Computed values

K4RuN6O12 (R-3) | HSE06 | theoretical largest spacing between adjacent energy levels near the Fermi level 4.071 eV | theoretical energy gap between occupied and unoccupied states 4.071 eV
perovskite YTiO3, Pt_Ti defect, substituted fraction x = 1/8 | HSE06 | theoretical largest spacing between adjacent energy levels near the Fermi level 0.632 eV [measured: undoped YTiO3 (perovskite, Pnma): band gap 1.0 eV (Mott insulator)]
stannite Cu2HgSnS4, Pb_Sn defect, substituted fraction x = 1/4 | PBEsol0 | theoretical largest spacing between adjacent energy levels near the Fermi level 0.852 eV | theoretical energy gap between occupied and unoccupied states 0.852 eV [measured: undoped Cu2HgSnS4 (I-42m): band gap 0.9 eV (powder, diffuse reflectance)]
Hf1 O8 Si1 Ti2 (Cmm2), vanadium replacing Ti (site 2 of 2), substituted fraction x = 1/4 | HSE06 | theoretical largest spacing between adjacent energy levels near the Fermi level 2.667 eV | theoretical energy gap between occupied and unoccupied states 2.667 eV | net magnetic moment of the simulation cell (spin only) 1 Bohr magnetons | maximum local spin moment 0.844 Bohr magnetons
Cs1 F6 H1 Pt1 (C2) | TASK | theoretical largest spacing between adjacent energy levels near the Fermi level 2.879 eV | theoretical energy gap between occupied and unoccupied states 2.879 eV
Cu1 S1 Te1 Y1 (R-3m), Ag_Cu defect, Ag doping level: 25% | LAK | theoretical largest spacing between adjacent energy levels near the Fermi level 1.448 eV | theoretical energy gap between occupied and unoccupied states 1.448 eV
Ge1 Si1 (P-1) | GFN1-xTB (tight binding) | theoretical largest spacing between adjacent energy levels near the Fermi level 0.328 eV | theoretical energy gap between occupied and unoccupied states 0.328 eV [measured: Si0.5Ge0.5 (alloy, amorphous): optical gap 1.45 eV (film, hydrogenated a-Si,Ge:H, about 50 at.% Ge, glow discharge, Tauc plot)]
S3 Se2 Te3 Zn8 (Pm), P_Se defect (site 2 of 2), substituted fraction x = 1/4 | HSE06 | theoretical largest spacing between adjacent energy levels near the Fermi level 1.718 eV | theoretical energy gap between occupied and unoccupied states 0.000 eV
rhombohedral barium titanium oxide | HSE06 | theoretical largest spacing between adjacent energy levels near the Fermi level 4.113 eV | theoretical energy gap between occupied and unoccupied states 4.113 eV [measured: BaTiO3 (perovskite): band gap 3.2 eV (approximate, undoped)]
In2 Mn1 O8 Te1 (Cmmm) | HISS | theoretical largest spacing between adjacent energy levels near the Fermi level 2.784 eV | theoretical energy gap between occupied and unoccupied states 2.784 eV | maximum local spin moment 2.815 Bohr magnetons
Al4 As4 B3 P3 (R3m), neutral P_As defect (site 4 of 4), calculated in a cell of 56 atoms | PBEsol | theoretical largest spacing between adjacent energy levels near the Fermi level 0.320 eV | theoretical energy gap between occupied and unoccupied states 0.320 eV
GeBi4STe6 (P-3m1) | r2SCAN+rVV10 | theoretical largest spacing between adjacent energy levels near the Fermi level 0.589 eV | theoretical energy gap between occupied and unoccupied states 0.589 eV